First-principles data

When InYLi2SeS3 [Pm] is calculated with vdW-DF-cx, the E_f is -1.5 eV per atom.

When nickel chromate [P2/c] is calculated with DFT-HSE06, the magnetization M is 0.0 Bohr magnetons per atom.

When CuZn2As2O8 [P-1] (temp. 300 K) is calculated with DFT-r2SCAN, the lattice thermal conductivity κ_L is 5.8 W m⁻¹ K⁻¹, the isotope-pure lattice thermal conductivity (LTC) is 5.8 W m⁻¹ K⁻¹, the lattice thermal conductivity including grain-boundary scattering (100 nm grains) is 3.9 W m⁻¹ K⁻¹, the thermal diffusivity of the lattice is 2.3 mm²/s, the volumetric heat capacity at constant volume is 2.56 MJ/(m³ K) and the heat-capacity-weighted anharmonic phonon linewidth as a percentage of frequency is 2.0.

When Pa2Tl3NaTe6 [C2/m] is calculated with r2SCAN+rVV10, the E_hull is 38 meV per atom, the cohesive energy per atom is 3.88 eV per atom, the density is 7.30 g cm⁻³ and the formation energy per atom including spin-orbit coupling is -0.767 eV per atom.

When ZnYGe [P63/mmc] is calculated with DFT-r2SCAN, the σ_abs/V for a small spherical nanoparticle in water at λ = 400–700 nm is 13 μm²/μm³ and the σ_abs/V for a small spherical nanoparticle in water at λ = 700–1350 nm is 3.4 μm²/μm³.

We ran r2SCAN and r2SCAN+rVV10 on sodium tetrachlorogallate [P212121] (remark: signs depend on the cell's orientation) and found that its r41 Pockels coefficient is -0.40 pm/V, its r63 Pockels coefficient is 0.37 pm/V and its r52 Pockels coefficient is 0.15 pm/V.

We ran r2SCAN with HSE06 band edges on boron incorporated on the silicon sublattice in osmium sesquisilicide [Pbcn] (crystallographic site 8d, x/a = 0.18, y/b = 0.06, z/c = 0.59) and found that its (0/-) CTL above the VBM is 0.00 eV and its (0/-) CTL below the CBM is 1.42 eV.

We ran DFT-r2SCAN on InZr3H2 [P4/mmm] and found that its G is 64 GPa and its Young's modulus E is 162 GPa.

We ran DFT-HSE06 on CsRb2InAs2 [Ibam] and found that its calculated band gap E_g is 1.0 eV.

We ran r2SCAN+rVV10 on IrBr2Cl [C2/m] and found that its E_hull is 6 meV per atom, its cohesive energy per atom is 3.48 eV per atom, its density is 6.43 g cm⁻³ and its formation energy per atom including spin-orbit coupling is -0.511 eV per atom.

We ran DFT-r2SCAN on the (110) surface of VPt3 [Pm-3m] and found that its workfunction is 4.8 eV.

When Fd-3m Si(111) on Fd-3m C(111) is calculated with r2SCAN+rVV10, the shortest nearest-neighbor distance across the interface is 1.95 Å.

When Ga8Rh2Co3 [Cmmm] is calculated with DFT-r2SCAN, the magnetization M is 0.0 Bohr magnetons per atom.

When Sc6Ge2SeS3 [C2/m] is calculated with DFT-r2SCAN, the V/N is 19 A^3/atom.

When Au3Ag2 [C2/m] is calculated with DFT-r2SCAN, the electronic density of states N(E_F) with SO coupling is 0.25 per eV per atom.

When CdCu2Nd2 [Cmmm] is calculated with DFT-r2SCAN, the G is 18.1 GPa, the Young's modulus E is 49.5 GPa, the Poisson coefficient is 0.37, the density is 7.64 g cm⁻³, the bulk modulus is 60.4 GPa and the universal elastic anisotropy index is 1.2.

When Ti4Mn3LaO12 [Im-3] is calculated with r2SCAN+U, the σ_abs/V for a small spherical nanoparticle in water at λ = 400–700 nm is 6.0 μm²/μm³ and the σ_abs/V for a small spherical nanoparticle in water at λ = 700–1350 nm is 1.7 μm²/μm³.

We ran r2SCAN+rVV10 on BeCd3Te4 [I-42m] and found that its root mean square atomic displacement (Cd, ∥ c, 298 K) is 0.141 Å, its square root of the mean-square displacement (MSD) of Cd along an axis normal to c at 298 K is 0.140 Å, its root mean square atomic displacement (Be, ∥ c, 298 K) is 0.122 Å, its square root of the mean-square displacement (MSD) of Be along an axis normal to c at 298 K is 0.125 Å, its root mean square atomic displacement (Te, ∥ c, 298 K) is 0.117 Å and its square root of the mean-square displacement (MSD) of Te along an axis normal to c at 298 K is 0.116 Å.

We ran r2SCAN+U on Mn2Zn3O7 [Cmc21] and found that its density of states effective mass for electrons is 0.70 m_0, its conduction-band effective DOS at 300 K is 1.5e+19 cm^-3, its energy of the next same-spin conduction band above the lowest conduction band is 0.23 eV, its spin splitting between the conduction band edges is 1.54 eV, its m_h* is 7.4 m_0 and its hole DOS mass m_dh is 7.9 m_0.

We ran DFT-r2SCAN on SnSiF6 [C2/c] and found that its density of states effective mass for electrons is 0.90 m_0, its conduction-band effective DOS at 300 K is 2.1e+19 cm^-3, its energy separation between the two lowest conduction bands is 0.67 eV, its m_h* is 3.1 m_0, its hole DOS mass m_dh is 4.8 m_0 and its effective density of states in the valence band at 300 K is 2.7e+20 cm^-3.

When Li4Mo5O17 [P-1] is calculated with DFT-r2SCAN, the energy separation between the two highest valence bands is 0.00 eV.

We ran DFT-r2SCAN on AlHgKF6 [P-31c] and found that its m_h* (ab plane) is 9.2 m_0.

We ran DFT-r2SCAN on LaIr2Zn4 [P42/mnm] and found that its average Bader volume of La is 20.2 Å^3, its average Bader volume of Ir is 23.4 Å^3 and its average Bader volume of Zn is 13.3 Å^3.

When the (101) bismuth oxytelluride surface [I4/mmm] (Bi-terminated, with O beneath, from the bulk band edges) is calculated with DFT-HSE06, the surface electron affinity (EA) is 3.6 eV.

We ran r2SCAN with spin–orbit coupling on MnZnLa2O6 [R-3] and found that its anisotropy constant K is 0.016 MJ/m³ and its magnetic anisotropy energy (MAE) is 0.012 meV per magnetic atom.

When HfSnK2Se4 [Imma] is calculated with DFT (LDA) (remark: doubtful: it includes the strain energy of another functional's geometry), the E_f is -1.2 eV per atom.

We ran vdW-DF3-opt1 on BSi2P [I-42d] (external pressure of 6 GPa) and found that its V/N is 15 A^3/atom.

We ran DD-RSH-CAM on orthorhombic magnesium silicon nitride (uniaxial strain ε = +1.6% along [001]) and found that its calculated band gap E_g is 6.3 eV. Measurements on unstrained MgSiN2 (wurtzite-type superstructure, orthorhombic, Pna21) find a band gap of 5.6 eV (powder, X-ray absorption and emission spectroscopy).

We ran PET-OMAD-S (machine-learned potential) on Ga2In2PAs3 [P3m1] (uniaxial strain ε = +1.2% along [0001]) and found that its lowest zone-centre optic mode frequency (negative when imaginary) is 36.36 cm-1.

When AlZn6Ca [P4/mmm] is calculated with DFT-r2SCAN, the V/N is 18 A^3/atom.

We ran DFT-r2SCAN on Al15BeFe4Nb4 [P-4m2] and found that its magnetization M is 0.0 Bohr magnetons per atom.

When PuFeCaO6 [P-31c] is calculated with r2SCAN+U shifted to the HSE06 gap, the direct-transition absorption onset at α = 1 × 10⁴ cm⁻¹ is 2.76 eV, the calculated onset–gap separation (E_onset − E_gap) is 0.06 eV, the direct-transition absorption onset at α = 10 × 10⁴ cm⁻¹ is 2.81 eV, the 589 nm absorption coefficient due to k-conserving transitions is 0.00 per μm and the maximum theoretical PV efficiency for a 0.5-micrometer-thick absorber (direct absorption only) is 7.5 %.